Computed values

Calculations on strontium nickel palladium phosphide (Sr₂NiPdP₂) (space group P-6m2, hexagonal) with HSE06 yield a theoretical band gap of 0.0 eV.
Calculations on EuNa₂SiO₄ (space group I-42m, tetragonal) with HSE06 yield a theoretical band gap of 2.9 eV.
With LDA, we obtain for rubidium ruthenium fluoride (Rb₂RuF₆) (space group P-3m1, trigonal) a theoretical band gap of 0.0 eV.
With HSE06, corrected for spin-orbit coupling, we obtain for demicheleite-(I) (BiSI) (remark: it relaxed far from the starting structure) a theoretical band gap of 1.6 eV. In the lab, it shows a band gap of 1.5 eV (powder, room-temperature diffuse reflectance).
With r²SCAN+rVV10, we obtain for Mn₂ZnSiS₅ (space group Cmm2, orthorhombic) a theoretical band gap of 2.1 eV.
With r²SCAN+rVV10, we obtain for Y₈BTe₄Se₃ (space group R-3m, rhombohedral) a theoretical band gap of 0.0 eV.
Calculations on the (11-20) surface of BaVF6 (space group R-3m) (3.7 Å film) with r²SCAN+rVV10 yield a theoretical band gap of 0.8 eV.
Calculations on chalcopyrite SnZnAs₂ (space group I-42d, tetragonal) with B3LYP yield a theoretical band gap of 0.5 eV. In experiments on it, the band gap is 0.73 eV (chalcopyrite, at Γ).
With HSE06, we obtain for a disordered solid solution of ZnSe₀.₂₅₅S₀.₇₄₅ (space group F-43m, cubic) a theoretical band gap of 3.0 eV.
Calculations on barium vanadium bromide (BaVBr₆) (space group R-3, rhombohedral) with LDA yield a theoretical band gap of 0.0 eV.
Calculations on Sr₃LiAs₂H (space group Pnma, orthorhombic) with r2SCAN yield a theoretical band gap of 1.8 eV.
Calculations on orthorhombic ZnCl₂ with r²SCAN+rVV10 yield a theoretical band gap of 4.6 eV.